WHfSi (No. 107) / PBEsol / enthalpy of formation: -0.26 eV atom⁻¹
BaSiN₂ (No. 92) / r²SCAN / enthalpy of formation: -1.26 eV atom⁻¹
cubic Laves phase HfMo₂ / PBEsol / enthalpy of formation: -0.16 eV atom⁻¹; vs experiment: formation enthalpy -19.2 kJ/mol (powder, high-temperature direct synthesis calorimetry)
Nb₆SnPb (No. 200) / PET-MAD-S 1.6 (machine-learned potential) / enthalpy of formation: -0.10 eV atom⁻¹
MoBr₃ (No. 189) / r2SCAN+rVV10 / enthalpy of formation: -0.74 eV atom⁻¹; vs experiment: MoBr3 (phase not stated): formation enthalpy -284 kJ/mol (298 K)
CsRb₂AuBr₄ (No. 139) / r2SCAN+rVV10 / enthalpy of formation: -1.41 eV atom⁻¹
chalcopyrite LiGaTe2 (I-42d) / r2SCAN+rVV10 / enthalpy of formation: -0.72 eV atom⁻¹
Sr3CoPtO5 (C2/c) / r2SCAN+U / enthalpy of formation: -2.27 eV atom⁻¹
Na₂H₂F₃(HF₂) (No. 12) / HSE06 / enthalpy of formation: -2.19 eV atom⁻¹
RbBaBi (No. 189) / r2SCAN+rVV10 / enthalpy of formation: -0.84 eV atom⁻¹
UGeSe (No. 129) / r²SCAN / enthalpy of formation: -1.06 eV atom⁻¹
YMgCu (No. 189) / r²SCAN / enthalpy of formation: -0.20 eV atom⁻¹